compound, symmetry, case, functional, remark, result, expt.
half-Heusler ScNiSb, -, -, DFT (PBEsol), -, "calculated direct gap Eg,dir 1.257 eV", -
ScAgSn, #216, -, DFT-LDA, -, formation energy -0.5 eV/atom, -
Tl2HfI6, #14, -, r2SCAN+rVV10, -, mass per unit volume 6.33 g/cm³; E_hull (compound itself excluded from the hull) -40 meV atom⁻¹; cohesive energy 3.17 eV/atom, -
Co5B2P, #140, -, r2SCAN meta-GGA, -, net magnetization 0.7 μ_B/atom, -
CsSb(CO3)F2, P1, -, PBE0, -, formation energy -1.9 eV/atom, -
3C-silicon carbide, #216, 10 GPa, Tersoff (force field), without LO-TO splitting, highest phonon wavenumber at q = 0 (without LO–TO splitting) 1040 cm⁻¹, "SiC (3C (zinc blende), F-43m) at ambient pressure: highest zone-centre phonon = 797.5 cm⁻¹ (292 K, FTIR reflectance)"
Mg5InGa, P4/mmm, -, DFT (PBEsol), -, mean atomic volume 22 Å³/atom, -
SrAl2ZrO6, R32, -, MACE-MPA-0+D3(BJ) (machine-learned potential), without LO-TO splitting, highest phonon wavenumber at q = 0 (without LO–TO splitting) 789 cm⁻¹, -
Ba2PdThO6, #225, -, HSE06 hybrid DFT, -, calculated Eg^dir 3.66 eV; mass per unit volume 7.73 g/cm³, -
barium hafnium sulfide (BaHfS3), #140, "neutral Hf vacancy, calculated in a cell of 30 atoms", r2SCAN meta-GGA, "doubtful: the moment doesn't fit the electron count, so bands are partly filled on this k-mesh", calculated maximum gap around the Fermi energy 1.306 eV; calculated energy gap between occupied and unoccupied states 0.000 eV, -
Li5AsSe4, #11, -, r2SCAN meta-GGA, -, mass per unit volume 3.47 g/cm³; E_hull (compound itself excluded from the hull) 56 meV atom⁻¹; cohesive energy 3.14 eV/atom, -
C15 CsBi2, -, -, r2SCAN meta-GGA, -, mass per unit volume 7.81 g/cm³; cohesive energy 2.10 eV/atom; density of states at the Fermi energy 0.44 per eV per atom, -
α-germanium monotelluride, -, -, DFT (PBEsol), -, bulk modulus 44 GPa, bulk modulus = 35 GPa (synchrotron powder XRD in a diamond anvil cell)
InVWO7, #146, -, r2SCAN meta-GGA, -, net magnetization 0.0 μ_B/atom, -
AcCl2F, P63/mmc, -, HSE06 hybrid DFT, -, calculated Eg^dir 6.23 eV, -
VTaNb2C4, I-4m2, -, r2SCAN meta-GGA, -, lowest optical-branch frequency at the BZ center (negative for an imaginary mode) 163.4 cm⁻¹, -